Simulation summary

Within PBEsol, ordered MnSb0.2As0.8 [Immm] is found to have a total magnetic moment per atom of 1.7 Bohr magnetons per atom.
Within MACE-MPA-0+D3(BJ) (machine-learned potential), MgSnSb2O8 [C2/m] is found to have a Hill-averaged shear modulus GH of 33.48 GPa, a modulus of elasticity (Hill average) of 86.98 GPa, a Voigt-Reuss-Hill Poisson ratio ν_VRH of 0.299, a longitudinal wave speed cL in a polycrystal of 4.702 km s⁻¹, a vt (polycrystal) of 2.518 km s⁻¹ and a Debye temperature from elastic wave velocities of 351.8 K.
CuV2O6 [P-1] (-1% uniaxial strain along [001]) was studied in rev-vdW-DF2+U, where its largest single-site spin moment (m_max) equals 0.749 μ_B. As measured, CuV2O6 (P-1) has an ordered moment of 0.72 μB (for Cu, assuming one of two possible magnetic structures, extrapolated to 0 K, by neutron diffraction, on a powder).
Within r2SCAN, double perovskite NaLa2OsO6 is found to have a shear modulus of 54.6 GPa, a modulus of elasticity of 142 GPa, a negative ratio of transverse to axial strain of 0.30, a calculated density of 7.24 g/cm3, a bulk modulus under hydrostatic loading of 116 GPa and a universal anisotropy of 0.30.
A Va_Te[0] center in BeGa2Te4 [I-4] was studied in r²SCAN+rVV10, where its net magnetic moment of the vacancy supercell relative to the pristine supercell equals 0.00 μ_B.
ScInS3 [I4_1/amd] was studied in r2SCAN, where its EST (hole) equals 0.37 eV and its hole polaron level depth (ε_pol − E_VBM) equals 1.23 eV.
Within SevenNet-l3i5 (machine-learned potential), ordered LiIn0.5Ga0.5Se2 [I-42m] is found to have an elastic modulus C44 of 16.59 GPa, a Voigt-Reuss-Hill Poisson ratio ν_VRH of 0.314, a longitudinal wave speed cL in a polycrystal of 3.491 km s⁻¹, a vt (polycrystal) of 1.818 km s⁻¹ and a Debye temperature from elastic wave velocities of 206.0 K.
Within r2SCAN, MgPd12Bi3 [P4/mmm] is found to have a formation energy per atom of -0.3 eV per atom.
Na2YNpO6 [P21/c] was studied in r2SCAN, where its 2p orbital population per O atom (occupied states) equals 4.7 and its occupied O 2p band centre relative to the VBM equals -1.76 eV.
A Ti_i center in h-BN [P6_3/mmc] was studied in HSE06, where its (2+/+) level relative to the valence band maximum equals 1.58 eV, its (2+/+) level's depth below the conduction band minimum equals 3.94 eV, its (+/0) level relative to the valence band maximum equals 3.95 eV, its (+/0) level's depth below the conduction band minimum equals 1.56 eV, its (0/-) level relative to the valence band maximum equals 4.81 eV and its (0/-) level's depth below the conduction band minimum equals 0.71 eV.
Within B3LYP, ordered BaZr0.5Ti0.5O3 [Fm-3m] is found to have a formation energy per atom of -3.5 eV per atom.
Within r2SCAN, Sr3Al2MoO9 [P-3m1] is found to have an a-axis length of 5.422 Å, a unit-cell parameter c of 6.670 Å, a calculated density of 5.443 g/cm3, an average nearest-neighbor distance of 2.042 Å and an average nearest-neighbor distance around Sr (CN = 12) of 2.716 Å.
A Ba_Rb center in Rb2YScTe4 [P2/m] (site 1e at 0.5 0.5 0, in the growth that favours it most) was studied in r²SCAN+rVV10 with HSE06 band edges, where its ΔHf (EF = E_VBM + Eg/2) equals -0.08 eV.
CaPdGaGe2 [I4mm] was studied in r2SCAN, where its ħω_p (intraband, unscreened) equals 4.73 eV, its smallest principal value of unscreened ħω_p equals 4.54 eV, its energy of the lowest-lying plasmon equals 14.48 eV, its −Re(ε)/Im(ε) at a wavelength of 633 nm equals 1.1, its absorptance averaged over the solar spectrum in the opaque limit equals 32 % and its visible light transmittance of a 10 nm film equals 40 %.
Within r²SCAN+rVV10 with HSE06 band edges, P6_3mc InN (11-20) on top of P6_3/mmc YCuO2 (11-20), lattice match 2 is found to have a hole barrier from InN into YCuO2 of 0.418 eV and an electron barrier from YCuO2 into InN of -2.83 eV.
Ba2InGaS5 [Cmc2_1] was studied in r²SCAN+rVV10, where its hole effective mass along the a axis equals 0.70 m0, its mh* (∥ c) equals 2.6 m0 and its effective mass of holes in the b direction equals 3.3 m0.
CsAgCl3 [I4/mmm] was studied in r²SCAN+rVV10, where its visible light transmittance of a 10 nm film equals 87 %, its width of the energy range where the principal components of Re ε differ in sign equals 0.00 eV and its average interband contribution to Im(ε) in the 800–2500 nm range equals 11.
Within r2SCAN, Ca2MgAl3 [R-3m] is found to have a formation energy per atom of -0.3 eV per atom.
Within r2SCAN, La2Pt4Ga3Si [P-4m2] is found to have a ħω_p (intraband, unscreened) of 4.06 eV, a smallest principal value of unscreened ħω_p of 2.30 eV, an energy of the lowest-lying plasmon of 13.18 eV, a −Re(ε)/Im(ε) at a wavelength of 633 nm of 0.36, an absorptance averaged over the solar spectrum in the opaque limit of 39 % and a visible light transmittance of a 10 nm film of 36 %.
UH2I2 [P-3m1] was studied in r²SCAN+rVV10, where its shortest U–H bond length equals 2.25 Å and its shortest H–I bond length equals 2.74 Å.
Ba3CaTa2O9 [P-3m1] was studied in r2SCAN, where its shear modulus equals 82.6 GPa, its modulus of elasticity equals 206 GPa, its negative ratio of transverse to axial strain equals 0.25, its calculated density equals 7.21 g/cm3, its bulk modulus under hydrostatic loading equals 136 GPa and its universal anisotropy equals 0.08.
HfSn2O6 [P2_1/c] was studied in r²SCAN+rVV10, where its total magnetic moment per atom equals 0.0 Bohr magnetons per atom.
A P_i center in ordered InAs0.875P0.125 [F-43m] (in the growth that favours it most) was studied in r²SCAN+rVV10 with HSE06 band edges, where its E_f(q = +1, EF = E_VBM) equals 2.21 eV, its E_f(q = 0, EF = E_VBM) equals 2.53 eV and its E_f(q = -1, EF = E_VBM) equals 3.44 eV.
Within r2SCAN, YLu [P-6m2] (1 + 1 superlattice) is found to have a DOS near EF (about ±0.4 eV) of 1.562 states/eV per atom.
Within r2SCAN, Y2Mg2Fe [I4/mmm] is found to have a wavelength of the reflectance dip of 580 nm and a dip reflectance of 56 %.
Within a learned potential, on a structure that the potential relaxed and DFT didn't, KAl2AsS2 [Cmcm] is found to have an equilibrium volume V0 from ML force field relaxation only (no DFT relaxation) of 25.29 Å^3/atom, a MLFF formation energy E_form of the MLFF-optimised structure without DFT re-optimisation of -1.109 eV per atom and a MLIP energy above competing phases (MLIP-relaxed structure, no DFT relaxation) of 149 meV/atom.
Within r2SCAN, PdCuAu6 [P4/mmm] is found to have a mean Bader effective charge QB of Pd of 0.07 e, a mean Bader effective charge QB of Cu of 0.44 e and a mean Bader effective charge QB of Au of -0.09 e.
Electrons in BiAuSeS [R3m] was studied in HSE06+SOC, where its maximum S²σ/τ at 300 K equals 2.8 ×10¹⁰ W/(m K² s), its maximum S²σ/τ at 600 K equals 8.0 ×10¹⁰ W/(m K² s) and its maximum S²σ/τ at 900 K equals 14 ×10¹⁰ W/(m K² s).
Within BEEF-vdW, Y2CoRh2Ge [C2/m] is found to have a DOS near EF (about ±0.4 eV) of 0.785 states/eV per atom and a frequency of the highest optical mode at Γ in the computed cell of 276.2 cm⁻¹.
Within r2SCAN, Sc2Ru6BC [Fm-3m] is found to have a shear modulus of 123 GPa, a modulus of elasticity of 315 GPa, a negative ratio of transverse to axial strain of 0.28, a calculated density of 8.80 g/cm3, a bulk modulus under hydrostatic loading of 236 GPa and a universal anisotropy of 0.33.
Within r²SCAN+D4, Zr2CI2 [P-3m1] is found to have a V/N of 23 Å^3/atom.
ordered Sr0.5Ca0.5MgIn2 [R-3m] was studied in r2SCAN (remark: metallic, and in good metals electrons carry most of the heat), where its Pugh ratio (K/G) equals 1.77, its longitudinal sound velocity vL equals 3.57 km s⁻¹, its vt equals 2.02 km s⁻¹, its mean acoustic wave velocity equals 2.25 km s⁻¹, its Debye characteristic temperature equals 220 K and its glass limit of κ_lat equals 0.46 W/(m·K).